First-principles data

With HSE, we obtain for BeGeN₂ [Pna2₁] a calculated bandgap of 4.97 eV. When BeGeN2 (Pmc21) is measured, the band gap is 4.9 eV (powder, diffuse reflectance).
Calculations on a single silicon impurity atom in AlTi₂O [P6₃/mmc] with r²SCAN (remark: it replaces Al) yield a dissolution energy at saturation of 0.52 eV and a solute misfit volume of -3.7 Å³ per solute atom.
With r2SCAN + SOC, we obtain for ZrNa₂Se₃ [C2/m] an undoped Seebeck coefficient at 900 K of 194 μV K⁻¹.
With HSE, we obtain for Cd(ClO4)2 [P-3m1] a calculated direct gap Eg^dir of 5.36 eV.
Calculations on an oxygen dopant on a nitrogen site (ON) in ordered Ga₀.₁₂₅Al₀.₈₇₅N [Cm] (4b site (0.15, 0.25, 0.17)) with r2SCAN with HSE06 band edges yield a number of unpaired spins in charge state +1 of 0.00, a number of unpaired spins in charge state 0 of 1 and a number of unpaired spins in charge state -1 of 0.00.
With r²SCAN, we obtain for AlTaO4 [C2/m] an average self-force constant of Al of 301 N/m, an average self-force constant of Ta of 681 N/m and an average self-force constant of O of 286 N/m.
With HSE, we obtain for C₁₃H₈F₂N₄S [C2/c] a calculated direct gap Eg^dir of 2.22 eV and a calculated band-gap energy (incl. SOC) of 2.20 eV.
Calculations on CeLi₃P₂ [P3̄m1] with r²SCAN yield a mean atomic volume of 17.4 Å³ per atom.
Calculations on MgCd2Be2Te5 [I-4m2] with GGA-PBEsol yield a static dielectric constant of 10.1.
Calculations on a neutral Mg vacancy in Mg3Ir [P63/mmc] (site 4f at 1/3 2/3 0.58, Mg-rich) with r²SCAN yield an E_form of 1.05 eV.
Calculations on the (10-10) surface of MgZnCoF6 [P-31c] (ending in ZnCoF4 over Mg2F4) with r2SCAN+U yield a magnetic moment within the atomic spheres of the uppermost Co atoms of 2.52 μ_B.
With HSE, we obtain for the (130) surface of BaPbSi2O6 [Cmcm] (ending in 2 O (out of Si2O2) over O, 2 Si (out of Si2O2) and Pb, from the bulk band edges) a surface EA of 1.79 eV.
Calculations on Sn₃PtPd₂Y₃ [P6̄2m] with r²SCAN yield a Sn 5s PDOS per atom integrated over occupied states of 1.3, a DOS-weighted average of E − EF over occupied Sn 5s states of -7.90 eV, a Sn 5p PDOS per atom integrated over occupied states of 2.9 and a DOS-weighted average of E − EF over occupied Sn 5p states of -2.97 eV.
With r²SCAN, we obtain for Cu₄PdY(110) [F4̄3m] a work function φ of 3.93 eV.
Calculations on PdRuLa₂ [Amm2] with r²SCAN yield an enthalpy of formation of -0.52 eV atom⁻¹.
With r²SCAN, we obtain for Mg₁₁Ba₆F₃₄ [P1̄] a Ba 5p PDOS per atom integrated over occupied states of 5.9, an occupied Ba 5p band center relative to the valence band maximum of -8.80 eV, a F 2p PDOS per atom integrated over occupied states of 5.8 and an occupied F 2p band center relative to the valence band maximum of -1.74 eV.
With r²SCAN, we obtain for HfBa₂OS₃ [Immm] a calculated minimum vertical band gap in the presence of SOC of 2.01 eV.
With r²SCAN, we obtain for AmAg₆F₁₂ [P1̄] a F 2p PDOS per atom integrated over occupied states of 5.6 and an occupied F 2p band center relative to the valence band maximum of -4.12 eV.
With r2SCAN + SOC, we obtain for electrons in the conduction band of Ir₃LuB₂ [P6/mmm] (remark: The undoped crystal's own electrons and holes change the coefficient by 10 μV/K or more up to 10²¹ per cm³ at 300 K, up to 10²¹ at 600 K and up to 10²¹ at 900 K, and the second set's often at heavier doping and lower temperature too. Those values hang on the overlap, and on giving electrons and holes the same relaxation time. r2SCAN can close a real gap) a 300 K Seebeck coefficient when doped to 1e+18 carriers per cubic centimeter of -11 μV K⁻¹, a 300 K Seebeck coefficient when doped to 1e+19 carriers per cubic centimeter of -11 μV K⁻¹, a 300 K Seebeck coefficient when doped to 1e+20 carriers per cubic centimeter of -11 μV K⁻¹ and a 300 K Seebeck coefficient when doped to 1e+21 carriers per cubic centimeter of -12 μV K⁻¹.
With r2SCAN with HSE06 band edges, we obtain for a nickel dopant on a silver site (NiAg) in Ag₃BO₃ [R3̄c] (host decomposition products as atomic reservoirs) a ΔEf(q = +1) with the Fermi energy at the VBM of 1.17 eV, a ΔEf(q = 0) with the Fermi energy at the VBM of 2.51 eV and a ΔEf(q = -1) with the Fermi energy at the VBM of 5.02 eV.
Calculations on Ba₇SbSe₅ [Cmcm] with r2SCAN+rVV10 yield a Ba 5p PDOS per atom integrated over occupied states of 6.0, a DOS-weighted average of E − EF over occupied Ba 5p states of -14.33 eV, a Sb 5s PDOS per atom integrated over occupied states of 1.8, a DOS-weighted average of E − EF over occupied Sb 5s states of -8.49 eV, a Sb 5p PDOS per atom integrated over occupied states of 5.0 and a DOS-weighted average of E − EF over occupied Sb 5p states of -1.69 eV.
With r²SCAN, we obtain for CuIr₂Gd₂ [Immm] a Re εr at 633 nm wavelength of 3.8 and an imaginary part of the relative permittivity at 633 nm of 18.
Calculations on SeOF₂ [P1] (pressure: 3 GPa) with rVV10 yield a lowest zone-center optical phonon frequency (negative if imaginary) of 137.6 1/cm.
With LDA, we obtain for Sc2ZrGa2 [P4/mbm] (remark: doubtful: it includes the strain energy of another functional's geometry) an enthalpy of formation of -0.53 eV atom⁻¹.
With r²SCAN, we obtain for MoGaInO₆ [P4₂nm] an incompressibility of 202 GPa.
Calculations on CaCrF5 [C2/c] with r2SCAN+U shifted to the HSE06 gap yield a n∞ of 1.47, an ε∞ of 2.15, a RI at 589 nm of 1.48, a Δn(λ → ∞) of 0.038, a birefringence Δn at 589 nm of 0.040 and an Abbe no. of 73.
With HSE06 + SOC, we obtain for the junction between InP₀.₇₅Sb₀.₂₅ and In₀.₁₂₅Ga₀.₈₇₅Sb, (001) orientation, at the in-plane lattice constant of GaSb a conduction band discontinuity ΔEc (positive if higher in In₀.₁₂₅Ga₀.₈₇₅Sb) of 0.403 eV, a valence band discontinuity ΔEv (positive if higher in InP₀.₇₅Sb₀.₂₅) of -0.572 eV, a calculated Eg(InP₀.₇₅Sb₀.₂₅) of 0.622 eV and a calculated Eg(In₀.₁₂₅Ga₀.₈₇₅Sb) of 0.453 eV.
Calculations on a sulfur dopant on a chlorine site (SCl) in PbFCl-type NdOCl with HSE (remark: further charges may be stable; 4f levels left out) yield a charge-state transition level (3+/+) referenced to the VBM of 1.70 eV, a charge-state transition level (3+/+) under the CBM of 4.37 eV, a charge-state transition level (+/-) referenced to the VBM of 2.04 eV and a charge-state transition level (+/-) under the CBM of 4.03 eV.
With GGA-PBEsol, we obtain for SnAgNaMgS₄ [I4̄] (uniaxial strain ∥ [001]: +2.4%) (remark: without LO-TO splitting) a highest Γ-point phonon frequency of 343 1/cm.
Calculations on the Pnma PtSi (100)/F4̄3m ZnTe (110) interface with r2SCAN+rVV10 yield a minimum atom–atom distance between film and substrate of 2.51 angstrom and a dipole potential step across the interface of 0.46 eV.
Calculations on Sc₇P₃ [P6₃mc] with r²SCAN yield a mean atoms-in-molecules (AIM) charge on Sc of 0.99 e and a mean atoms-in-molecules (AIM) charge on P of -2.23 e.
Calculations on Zr₂YCa₃As₆ [C2/m] with r²SCAN yield a NN Zr–As separation of 2.76 angstrom, a NN Y–As separation of 2.87 angstrom and a NN Ca–As separation of 2.91 angstrom.